formula	space group	observed	theory	remark	energy of formation [eV/atom]
TiVS4	#10	-	rVV10	-	-1.19
MgPd9Bi2	#123	-	r2SCAN meta-GGA	-	-0.34
FrCuAu2S2	#12	-	r2SCAN+rVV10	-	-0.53
NiAl4	#139	-	MS1	-	-0.28
Lu2Ni3Si5	#72	-	r2SCAN meta-GGA	-	-0.77
KTeCl5	#9	-	r2SCAN meta-GGA	-	-1.16
In8Hf2O15	C2/c	-	r2SCAN meta-GGA	-	-2.13
Zr5BBi3	P63/mcm	-	r2SCAN meta-GGA	-	-0.59
MnZnSb	#11	-	r2SCAN+rVV10	-	-0.13
Pt8Zr	#139	-	PET-MAD-S 1.6 (machine-learned potential)	-	-0.54
FrTlCl3	#225	-	r2SCAN+rVV10	-	-1.60
NdIr2	Fd-3m	formation enthalpy = -203 kJ/mol (by direct synthesis calorimetry)	SCAN	-	-0.84
Nb3Zn2In	#123	-	r2SCAN+SOC	-	-0.09
AuTl8	#139	-	DFT (PBEsol)	-	0.03
MgNi2Zn	#123	-	r2SCAN meta-GGA	-	-0.18
Hg2MgSe2Te	#71	-	r2SCAN meta-GGA	-	-0.44
Rb3Nd2YO6	#12	-	r2SCAN meta-GGA	-	-2.84
YZn11	I41/amd	-	r2SCAN meta-GGA	-	-0.23
TaAsS	#14	-	DFT (PBEsol)	-	-0.55
Mg2ScZn	#99	-	DFT-LDA	doubtful: it includes the strain energy of another functional's geometry	-0.13
TaVO5	#2	-	DFT (PBEsol)	-	-2.52
SbTe	#164	-	r2SCAN+rVV10	-	-0.11
PbTe	#63	PbTe (Fm-3m): formation enthalpy = -70.7 kJ/mol (298 K)	r2SCAN+rVV10	-	-0.44
Ge3Mo2O12	#10	-	r2SCAN+rVV10	-	-1.90
MnCu8	#139	-	MACE-MPA-0 (machine-learned potential)	not the ground state	0.03
K2TaNb3O11	#1	-	r2SCAN meta-GGA	-	-2.85
Zr4NiAu	#124	-	r2SCAN meta-GGA	-	-0.34
AlSn2Bi	#31	-	r2SCAN+rVV10	-	0.02
Ag3InCl2F6	C2/m	-	r2SCAN meta-GGA	-	-1.56
SrCoGa	#129	-	DFT (PBEsol)	-	-0.23
Mn2Pd4InPb	#166	-	r2SCAN meta-GGA	-	-0.45
Ba2Pt6SiAs	#166	-	r2SCAN meta-GGA	-	-0.82